Task: estimate the r2SCAN result for cubic ZnMnFe$_4$O$_8$ (F$\bar{4}$3m, #216).
Answer: density ρ 5.20 g/cm³, energy above the lowest-energy combination of other phases 23 meV per atom and cohesive energy of the solid 5.00 eV atom⁻¹
When Mn0.5Zn0.5Fe2O4 (alloy, spinel, Fd-3m) is measured, the density is 5240.5 kg/m³, or 5.2405 g/cm³ (powder, nanostructure, X-ray density, nanocrystalline, nominal composition, secondary Fe2O3 phase present, X-ray diffraction).

Q: What does r2SCAN give for monoclinic BaCuP$_2$ (P2/m, #10)?
A: The absorptive part ε$_2$ of the interband dielectric function averaged from 800 to 2500 nm is 12.

Q: What does PBEsol give for the Sc$_{V}^{0}$ defect in cubic ScVF$_6$ (Fm$\bar{3}$m, #225) (32-atom cell, from the pure elements)?
A: The formation energy E$_f$ is -4.42 eV.

Q: What does r2SCAN give for ivsite (Na$_3$(HSO$_4$)(SO$_4$))?
A: The elastic stiffness C11 is 87.3 GPa, the elastic stiffness C12 is 30.5 GPa, the elastic stiffness C13 is 25.0 GPa, the elastic stiffness C22 is 69.5 GPa, the elastic stiffness C23 is 22.8 GPa and the elastic stiffness C33 is 52.1 GPa.

Task: estimate the r2SCAN result for K2SmYO4 (P2/m) (remark: 4f levels left out).
Answer: computed bandgap 4.32 eV

Task: estimate the r2SCAN+rVV10 result for triclinic C$_9$H$_8$F$_7$NSi (P$\bar{1}$, #2).
Answer: energy above the convex hull 443 meV per atom, cohesive energy of the solid 4.74 eV atom⁻¹ and density ρ 1.83 g/cm³

Task: estimate the r2SCAN result for Ba2Ge5N8 (Pmn21).
Answer: bulk modulus K 133 GPa

Q: What does r2SCAN give for monoclinic BaSnO$_3$ (C2/c, #15)?
A: The formation energy per atom is -2.33 eV atom⁻¹.

Q: What does HSE06 give for Zn on Al's site in amorphous Al2O3 (remark: this method missed its lab check; a learned potential made the glass)?
A: The site-to-site standard deviation of the vertical transition level (0 → -1) relative to the valence band maximum is 0.25 eV.

Q: What does r2SCAN give for tetragonal Hf$_3$Te$_2$ (I4/mmm, #139)?
A: The E$_p$,mid/E$_p$,max of the three principal plasma energies is 1, the solar absorption efficiency of a flat surface is 60 %, the plasmonic quality factor −ε$_1$/ε$_2$ at 1064 nm is 0.00, the power reflection coefficient at 1064 nm is 39 % and the polarization-dependent reflectance difference (1064 nm) is 3 points.

Q: What does HSE06 give for the O$_{i}$-Al$_{Y}$ complex in cubic Y$_2$O$_3$ (Ia$\bar{3}$, #206) (remark: shallow levels aren't counted)?
A: The maximum stable charge is 2 e and the q$_{min}$ (most negative stable charge) is -2 e.

Task: estimate the PBEsol result for tetragonal LaNiGe (I4$_1$md, #109).
Answer: lowest Γ-point phonon frequency excluding acoustic modes (imaginary reported as negative) 58.92 1/cm, phonon resistivity ρ$_{ph}$ perpendicular to c at T = 300 K 90.69 micro-ohm cm, c-axis ρ$_e$-ph at 300 K 146.0 micro-ohm cm, e-ph coupling constant 0.554 and electron mean free path λ (300 K) 2.606 nm

Task: estimate the r2SCAN result for Co2IrPd (P4/mmm).
Answer: reflectivity at 450 nm 63 %, reflectivity at 550 nm 68 %, reflectivity at 633 nm 68 % and reflectivity at 650 nm 69 %

Task: estimate the r2SCAN+rVV10 result for monoclinic Po$_2$Se$_3$ (C2/m, #12).
Answer: ε$_2$^inter(3 eV) 15 and ε$_2$^inter(5 eV) 1.9

Q: What does r2SCAN shifted to the HSE06 gap + SOC give for orthorhombic BaI2 (Pnma)?
A: The long-wavelength limit of the optical refractive index n$_∞$ is 2.04, the electronic dielectric constant is 4.18, the refractive index at 589 nm is 2.11, the long-wavelength birefringence is 0.012, the 589 nm birefringence is 0.013 and the Abbe no. is 22.

Q: What does r2SCAN+rVV10 give for tetragonal Mg$_3$Cd$_3$Te$_2$Se$_4$ (P$\bar{4}$m2, #115)?
A: The formation energy per atom is -0.94 eV atom⁻¹.

Task: estimate the HSE06 result for triclinic Na$_2$FeO$_3$ (P$\bar{1}$, #2).
Answer: computed min. direct gap 2.44 eV

Task: estimate the vdW-DF3-opt2 result for tetragonal CaY$_4$ (I4/m, #87).
Answer: N(E) within ~0.2 eV of E$_F$ 1.645 states/eV per atom

Q: What does PBE0 give for the Ga$_{Mg}$ defect in MgO?
A: The metastable (+1/0) level relative to the valence band maximum is 6.30 eV and the metastable (0/-1) level relative to the valence band maximum is 5.83 eV.

Task: estimate the r2SCAN+rVV10 result for cubic Pr$_3$Au$_3$Sb$_4$ (I$\bar{4}$3d, #220).
Answer: per-atom electron population of the occupied Sb(5p) states 3.7 and DOS-weighted average of E − E$_{VBM}$ over occupied Sb 5p states -2.44 eV

Q: What does r2SCAN give for the (001) surface of Sr2Rh3Sb4 (Fmmm) (19.9 Å film)?
A: The surface formation energy is 0.18 J/m2.

Q: What does r2SCAN+U give for monoclinic Ca2CoWO6 (P2_1/c)?
A: The bulk modulus K is 156 GPa.

Task: estimate the r2SCAN+rVV10 result for monoclinic AgIn$_5$S$_8$ (C2, #5).
Answer: conduction-band effective mass 0.21 m_0
When AgIn5S8 (alloy, Fd-3m) is measured, the electron mass is 0.2 m_e (fit to temperature-dependent Hall data).

Task: estimate the r2SCAN result for Ir5Pt (Cmmm).
Answer: DOS(E$_F$) (with SOC) 1.04 per eV per atom and SOC-corrected cohesive energy 6.13 eV atom⁻¹

Task: estimate the r2SCAN+U+rVV10 result for cubic Fr$_2$NaMoI$_6$ (Fm$\bar{3}$m, #225).
Answer: VB1–VB2 splitting in the spin channel of the VBM 0.00 eV

Q: What does PET-MAD-S 1.6 (machine-learned potential) give for hexagonal Hf$_4$GaPC$_2$ (P$\bar{6}$m2, #187)?
A: The lowest Γ-point phonon frequency excluding acoustic modes (imaginary reported as negative) is 69.86 1/cm.

Q: What does r2SCAN give for tetragonal V$_4$WMo$_5$ (P4/mmm, #123)?
A: The bulk modulus K is 249 GPa.

Q: What does r2SCAN give for Zr3GaAl3 (C2/m)?
A: The ħω_p is 2.64 eV, the RMS Fermi velocity is 3.43 ×10⁵ m/s, the ρ$_0$ × λ is 25.7 ×10⁻¹⁶ Ω m², the min. plasma freq. is 2.49 eV, the largest principal value of ω$_p$ is 2.79 eV and the ρλ product along the best axis is 23.5 ×10⁻¹⁶ Ω m².

Q: What does LDA give for Ti6Ni7Al16 (Fm-3m) (remark: doubtful: it includes the strain energy of another functional's geometry)?
A: The formation energy per atom is -0.59 eV atom⁻¹.

Q: What does r2SCAN+rVV10 give for triclinic Mn$_3$Sb$_4$(N$_2$H$_4$)$_2$(OH)$_2$S$_8$ (P$\bar{1}$, #2)?
A: The shear modulus is 15.2 GPa, the E-modulus is 39.1 GPa, the Poisson's ratio ν is 0.29, the density ρ is 3.65 g/cm³, the modulus of hydrostatic compression is 29.0 GPa and the elastic anisotropy (universal index) is 1.4.

Q: What does r2SCAN give for rhombohedral LiSbF$_6$ (R$\bar{3}$, #148)?
A: The cell length c is 13.62 angstrom.
In the lab, it shows a = 5.18, c = 13.6 Å (rhombohedral, single crystal, single-crystal X-ray diffraction).

Q: What does r2SCAN give for tetragonal BaMg$_4$In$_8$ (I4/mmm, #139)?
A: The SC gap is 0.20 meV, the superconducting gap spread is 32 %, the λ$_L$ is 42 nm, the coherence length is 630 nm, the electronic heat capacity coefficient renormalised by electron-phonon coupling is 19 mJ/(K² mol of formula units) and the total DOS at the Fermi level (both spins) is 0.38 per eV per atom.